NiSi2(110) deposited on LuMg(110) by r²SCAN+rVV10 → work of interfacial separation 3.35 J/m2, minimum atom–atom distance between film and substrate 2.67 Å, ΔΦ (NiSi2 relative to LuMg) 0.760 eV
ZnPdF6 (space group R-3, no. 148) by DFT (r2SCAN) → mean Bader atomic volume of zinc 8.3 Å3, mean Bader atomic volume of palladium 10.3 Å3, mean Bader atomic volume of fluorine 13.0 Å3
Cm ScAl3N4(010) [wurtzite (11-20)] on Fdd2 PtF4(110) by r²SCAN+rVV10 with HSE06 band edges → valence band offset ΔEv (positive if lower in PtF4) -0.25 eV, conduction band offset ΔEc (positive if lower in PtF4) 1.49 eV
Ce2Pd21Si6 (space group Fm-3m, no. 225) by DFT (r2SCAN) → occupation n_5d per Ce atom 2.0, occupied Ce 5d band center relative to the Fermi level -3.06 eV, occupation n_4f per Ce atom 1.2, occupied Ce 4f band center relative to the Fermi level -0.56 eV, occupation n_4d per Pd atom 9.3, occupied Pd 4d band center relative to the Fermi level -3.15 eV
YBiTe3 (space group R3m) by r²SCAN+rVV10 → E_exf 22.1 meV/Å^2, E_exfoliation 73 meV atom⁻¹, ΔV_vac across the monolayer 1.20 eV, layer thickness z_max − z_min from atomic coordinates 7.33 Å, relaxation strain of the exfoliated layer 0.2 %
Ce2AuP3 (space group Pnma) by DFT (r2SCAN) → magnetic moment 0.3 μB/atom
AgZn3 (space group Pmmn) by DFT (r2SCAN) → free-carrier plasma frequency 8.30 eV, rms electron group velocity at EF 13.4 ×10⁵ m/s, product of electrical resistivity ρ and carrier mean free path λ 9.87 ×10⁻¹⁶ Ω m², minimum plasma frequency 7.59 eV, plasma frequency along the direction where it is highest 8.83 eV, ρλ along the most favorable axis 9.24 ×10⁻¹⁶ Ω m²
WMoB2 (space group I-4m2, no. 119) by DFT (r2SCAN) → W-site Vzz -4.34 ×10²¹ V/m², EFG asymmetry parameter η at the W site 0.49, Mo-site Vzz 0.91 ×10²¹ V/m², EFG asymmetry parameter η at the Mo site 0.75, absolute value of the nuclear quadrupole coupling constant of molybdenum 0.482 MHz, highest NQR transition frequency for Mo 0.133 MHz
Xe (space group P63/mmc, no. 194), at a pressure of 4.5 GPa by rVV10 → lowest optical phonon frequency at Γ (imaginary shown as negative) 45.46 cm-1
MgZrRuIr (space group F-43m, no. 216) by DFT (r2SCAN) → free-carrier plasma frequency 5.67 eV, rms electron group velocity at EF 5.80 ×10⁵ m/s, product of electrical resistivity ρ and carrier mean free path λ 9.36 ×10⁻¹⁶ Ω m²
IrSn2 (space group Fm-3m, no. 225), +0.8% (001) biaxial strain by BLYP → cell volume per atom 24 Å³ per atom; vs lab value: unstrained IrSn2 (Fm-3m): volume = 21.22 Å³/atom (diffraction)
Pt5InP (space group P4/mmm, no. 123) by HSEsol (remark: without LO-TO splitting) → maximum zone-center phonon frequency (no LO-TO splitting) 348 cm-1
Cu3NbTe3S (space group R3m, no. 160), mobile electrons by HSE06+SOC → Seebeck coefficient at 300 K and a carrier concentration of 1e+18 cm⁻³ -609 μV/K, Seebeck coefficient at 300 K and a carrier concentration of 1e+19 cm⁻³ -411 μV/K, Seebeck coefficient at 300 K and a carrier concentration of 1e+20 cm⁻³ -220 μV/K, Seebeck coefficient at 300 K and a carrier concentration of 1e+21 cm⁻³ -67 μV/K
TaSn (space group I41/amd) by DFT (r2SCAN) → ρ 12.69 g/cc, ΔE vs. competing phases 324 meV atom⁻¹, cohesion energy 5.34 eV/atom, DOS at EF 0.68 per eV per atom
SrPt4Ga2 (space group P42/mnm, no. 136) by DFT (r2SCAN) → DOS at the Fermi level 0.38 per eV per atom
Li2TcF6 (space group P-31m, no. 162) by r²SCAN+rVV10 → magnetic moment 0.0 μB/atom